Calculated properties

formula	symmetry	case	functional	γ [mJ/(mol K²)]	measured
Fe5 Ta1 Ti4	P4/mmm, tetragonal	-	PBEsol+DMFT	23.56	-
(10-10) Ta1 Ti2 Zn6 surface	P6/mmm, hexagonal	slab thickness = 6.3 Å	PBEsol+DMFT	40.842	-
Zr3VTe8	R-3m	-	PBEsol+DMFT	49.94	-
Ga1 Rh1 Sc1	Pnma, orthorhombic	constrained to the ScRhSi lattice	PBEsol+DMFT	4.797	-
(10-10) Al1 Ni5 surface	P-62m, hexagonal	slab thickness = 7.4 Å	PBEsol+DMFT	83.28	-
L21 HfNi2Al	-	-	PBEsol+DMFT	7.776	Sommerfeld coefficient = 10.848 mJ/(mol K²) (Heusler)
gamma-Fe	-	-	PBEsol+DMFT	21.12	Fe (Im-3m): Sommerfeld coefficient = 4.9 mJ/(mol K²) (fit including spin-wave term)
Pt1 Rh1 Si2 Sr2	P-4m2, tetragonal	-	PBEsol+DMFT	5.196	-
ordered Ba0.5Sr0.5FeN3	Fm-3m, cubic	-	PBEsol+DMFT	16.755	-
As1 Co2 Mg1 P1	Fmm2, orthorhombic	Fmm2 ordering	PBEsol+DMFT	14.490	-
Ag1 Au1 Bi1 Ni1	P3m1, trigonal	-	PBEsol+DMFT	5.524	-
Co4 Ga3 Ge1	P4/mmm, tetragonal	at p = 10 GPa	PBEsol+DMFT	29.096	-
Al1 Co1 Rh1 Zn1	F-43m, cubic	-	PBEsol+DMFT	5.248	-
Al1 Cu2 Nb1	Fm-3m, cubic	-	PBEsol+DMFT	6.820	-
ordered NiS0.5Se0.5	P-4m2, tetragonal	constrained to the Pt2SSe lattice	PBEsol+DMFT	23.08	-
Co1 Pt1	P-3m1, trigonal	-	PBEsol+DMFT	44.84	-
MnIr5	Cmmm	-	PBEsol+DMFT	27.894	-
Cu3 Ti2	P4/nmm, tetragonal	+2.4% equibiaxial strain in (001)	PBEsol+DMFT	13.520	-
RhPt3	P4/mmm	-	PBEsol+DMFT	21.272	-
W2V2S5Te3	Pm	-2.25% biaxial strain in the (100) plane, other dimensions held	PBEsol+DMFT	20.80	-
C16 NiZr2	I4/mcm, tetragonal	-	PBEsol+DMFT	7.932	Sommerfeld coefficient = 18 mJ/(mol K²) (at a low temperature, by calorimetry)
Ir1 Ti1 Y1 Zn1	F-43m, cubic	-	PBEsol+DMFT	9.404	-
Fe1 P2 W1	P-6m2, hexagonal	-	PBEsol+DMFT	7.980	-
C1 In1 Nb1 Ta1	P-3m1, trigonal	-	PBEsol+DMFT	4.180	-
Hf1 Nb11	Cmmm, orthorhombic	-	PBEsol+DMFT	47.94	-
Ir1 La3 Ni2 Pb3	P-62m, hexagonal	-2.25% equibiaxial strain in (0001)	PBEsol+DMFT	12.258	-
Al1 Ni1 Sb1	F-43m, cubic	-	PBEsol+DMFT	2.115	-
Cr1 Mg2 Mo1 N4	P-6m2, hexagonal	superlattice with a 1 + 1 repeat	PBEsol+DMFT	2.216	-
As2 Ni5	Ibam, orthorhombic	-	PBEsol+DMFT	13.839	-
C2 Hf1 V2	R-3m, rhombohedral	-	PBEsol+DMFT	6.235	-
Be4FeGe	F-43m	-	PBEsol+DMFT	1.644	-
CoAuSn4	P4/mmm	-	PBEsol+DMFT	7.668	-